Computed values

Calculations on Cu₄Ge₃PdSr₂ (space group P4̄m2) with r2SCAN yield a modulus of elasticity in shear of 34.1 GPa, a Young's modulus of 90.2 GPa, a Poisson's ratio of 0.32, a crystallographic density D_x of 6.83 g/cc, a bulk modulus B of 84.5 GPa and a Ranganathan–Ostoja-Starzewski anisotropy index of 0.30.
With r2SCAN, we obtain for NaO₂Tb (space group I4₁/amd) (at 600 kelvin) a phonon frequency below which 50% of the heat is carried of 47 cm^-1 and a phonon frequency below which 90% of the heat is carried of 258 cm^-1.
With r2SCAN, we obtain for NdZnAsO (space group P4/nmm) a Nd-projected mean phonon frequency of 132 cm^-1, a Zn-projected mean phonon frequency of 131 cm^-1, an As-projected mean phonon frequency of 150 cm^-1 and an O-projected mean phonon frequency of 406 cm^-1.
Calculations on ClCuH₃O₃Zn (space group P2₁/m) with r2SCAN+rVV10 shifted to the HSE06 gap yield a principal index of refraction at λ = 589 nm with vibration direction 35° from c of 1.72, a real part of the refractive index for E ∥ b at 589 nm of 1.73 and a RI at 589 nm (vibration direction 37° from a) of 1.76.
With r2SCAN+U, we obtain for Bi₆CoO₁₆S₂ (space group C2) a m_e* (⊥ ab) of 0.47 m_0, a b-axis electron effective mass of 0.50 m_0 and an electron effective mass m_e* along the a direction of 4.5 m_0.
With r2SCAN shifted to the HSE06 gap, we obtain for Ca₂O₈SrV₂ (space group R3̄m) a n_o(589 nm) of 2.02 and a n (E ∥ c, λ = 589 nm) of 2.05.
With WC, we obtain for ZnY2Pd3 (space group P4/mmm) (+2% biaxial strain in the (001) plane) (remark: doubtful: the k-mesh, or the interpolation on it, may be too coarse) an electronic density of states near the Fermi level (within about 0.2 eV) of 0.514 states/eV per atom.
With r2SCAN, we obtain for MnTi₂Zr (space group Immm) a Zr 4d PDOS at E_F (states/eV/Zr atom) of 0.37, a Ti 3d PDOS at E_F (states/eV/Ti atom) of 0.72 and a Mn 3d PDOS at E_F (states/eV/Mn atom) of 0.29.
Calculations on Rb3La3PuO8 (space group R-3m) with r2SCAN yield a m_e* in the ab plane of 6.9 m_0.
Calculations on CeLi₂PuS₄ (space group P2/m) with r2SCAN shifted to the HSE06 gap yield a long-wavelength refractive index of 2.36, a high-frequency dielectric constant of 5.58, an index of refraction n for 589 nm light of 3.05, an optical birefringence (λ → ∞) of 0.248, an optical birefringence at 589 nm of 1.056 and a photon energy at which the direct absorption coefficient reaches 1 μm⁻¹ of 2.02 eV.
Calculations on Ca2Mg3In2 (space group C2/m) with r2SCAN yield a Ca 3d PDOS at E_F (states/eV/Ca atom) of 0.45, an In 5s PDOS at E_F (states/eV/In atom) of 0.041 and an In 5p PDOS at E_F (states/eV/In atom) of 0.45.
With r2SCAN+rVV10, we obtain for the (100) surface of titanium tritelluride (TiTe₃) (space group P2₁/m) a surface energy σ of 0.3 J/m2.
With r2SCAN, we obtain for Co₃Cs₂CuF₁₂ (space group R3̄m) a net magnetic moment μ of 0.7 μ_B/atom.
Calculations on YCuSeS (space group P3m1) with r2SCAN yield a F_vib(50 K) of 30 meV per atom, a F_vib(100 K) of 25 meV per atom, a F_vib(200 K) of 5 meV per atom, a F_vib(298 K) of -26 meV per atom, a F_vib(600 K) of -164 meV per atom and a F_vib(1000 K) of -407 meV per atom.
As measured, ZnSnAs2 (I-42d) has a pressure slope of the gap of 82 meV/GPa (absorption). Calculations on chalcopyrite zinc tin diarsenide with r2SCAN+rVV10 yield a band-gap shift per unit pressure of 76.5 meV/GPa, a computed dE_g/d ln V of -4.96 eV, a computed change in the smallest direct energy gap per unit volumetric strain of -4.96 eV and a bulk modulus B of 64.9 GPa.
Calculations on C₇H₇NO₆Zn (space group C2/c) with r2SCAN+rVV10 yield a modulus of elasticity in shear of 17.6 GPa, a Young's modulus of 45.2 GPa, a Poisson's ratio of 0.28, a crystallographic density D_x of 2.21 g/cc, a bulk modulus B of 23.5 GPa and a Ranganathan–Ostoja-Starzewski anisotropy index of 4.9.
Calculations on Cu₃Zr₂ (space group P4/nmm) with r2SCAN yield an electron population outside the atomic regions per formula unit of 0.15.
With r2SCAN+rVV10, we obtain for Na2TeBr6 (space group R-3) a specific heat c_v at 298 K of 0.334 kJ/(kg K).
Calculations on P₆S₁₈Zn₄ (space group C2/m) with r2SCAN+rVV10 shifted to the HSE06 gap yield a long-wavelength refractive index of 2.29, a high-frequency dielectric constant of 5.24, an index of refraction n for 589 nm light of 2.39, an optical birefringence (λ → ∞) of 0.163, an optical birefringence at 589 nm of 0.199 and a V_d of 17.
Calculations on Ta_Lu in M'-lutetium orthotantalate with r2SCAN with HSE06 band edges yield a number of unpaired electrons per defect of charge +2 of 0.00, a number of unpaired electrons per defect of charge +1 of 1, a number of unpaired electrons per defect of charge 0 of 2, a number of unpaired electrons per defect of charge -1 of 1, a number of unpaired electrons per defect of charge -2 of 0.00 and a number of unpaired electrons per defect of charge -3 of 1.
Calculations on C₁₂H₂₄Br₂N₆S₃Zn (space group R3) with HSE06 yield a computed band gap of 5.3 eV.
Calculations on Cs₄O₅Sb₂ (space group Cm) with r2SCAN+rVV10 shifted to the HSE06 gap yield a photon energy at which the direct absorption coefficient reaches 1 μm⁻¹ of 3.83 eV, a computed absorption onset energy minus bandgap of 0.03 eV, a photon energy at which the direct absorption coefficient reaches 10 μm⁻¹ of 3.99 eV, a direct absorption coefficient at 589 nm of 0.00 per μm and a η_max of an ideal 0.5 μm thick solar cell (direct transitions only) of 0.2 %.
Calculations on CrIr₅Ru₂ (space group Fmm2) with r2SCAN yield a ħω_p of 4.98 eV, a v_F,rms of 3.75 ×10⁵ m/s, a figure of merit ρ_0λ of 8.19 ×10⁻¹⁶ Ω m², a lowest plasma frequency ω_p of 4.52 eV, a Drude plasma energy (maximum over directions) of 5.20 eV and a resistivity × MFP along the best axis of 8.09 ×10⁻¹⁶ Ω m².
Calculations on Gd3CmZr4O14 (space group R-3m) with r2SCAN yield a mean Bader atomic volume of gadolinium of 14.7 Å3, an average QTAIM atomic volume of Cm of 17.0 Å3, a mean Bader atomic volume of zirconium of 10.0 Å3 and a mean Bader atomic volume of oxygen of 14.0 Å3.
Calculations on AlCaIr₂La (space group Imm2) with r2SCAN yield a cell volume per atom of 21 Å^3/atom.
Calculations on K₃O₈P₂Tb (space group P2₁/m) (at 300 kelvin) with r2SCAN yield a lattice thermal conductivity along the a axis within a single 100 nm grain of 0.92 W m-1 K-1 and a lattice thermal conductivity along the c axis within a single 100 nm grain of 1.2 W m-1 K-1.
With r2SCAN with HSE06 band edges, we obtain for C_O in rock-salt strontium monoxide (at the defect's most favorable μ limit) (remark: further charges may be stable) a formation energy (charge -2, Fermi level at VBM) of 10.87 eV.
Measurements on AsI3 (R-3) find a volume of 40.19 Å³/atom (diffraction). Calculations on AsI3 (space group R-3) with BEEF-vdW yield a cell volume per atom of 48 Å^3/atom.
Calculations on chromium disulfide (CrS₂) (space group R3m) with r2SCAN+rVV10 yield an ω_max of 464 cm^-1, an average phonon wavenumber of 286 cm^-1, a Debye temperature Θ_D based on the mean phonon frequency ⟨ω⟩ of 549 K, a maximum phonon gap of 6 cm^-1, a zero-point vibrational energy (ZPVE) of 53.2 meV per atom and a specific heat c_v at 298 K of 0.544 kJ/(kg K).
With r2SCAN, we obtain for Ir₃La₂Si (space group R3̄m) a maximum ρλ over the transport axes of 15.2 ×10⁻¹⁶ Ω m².
With r2SCAN+rVV10, we obtain for RbTlCuI3 (space group Cmcm) a Cu-site V_zz of -2.62 ×10²¹ V/m², an EFG asymmetry parameter η at the Cu site of 0.07, an absolute value of eQV_zz/h at the copper nucleus of 13.9 MHz and a highest ν_NQR(Cu) of 6.97 MHz.
With r2SCAN with HSE06 band edges, we obtain for Mo_N in rocksaline MgMoN₂ (at the defect's most favorable μ limit) a formation energy (charge +2, Fermi level at VBM) of 10.80 eV, a formation energy (charge 0, Fermi level at VBM) of 10.89 eV, a formation energy (charge -1, Fermi level at VBM) of 11.49 eV, a formation energy (charge -2, Fermi level at VBM) of 12.65 eV and a formation energy (charge -3, Fermi level at VBM) of 14.38 eV.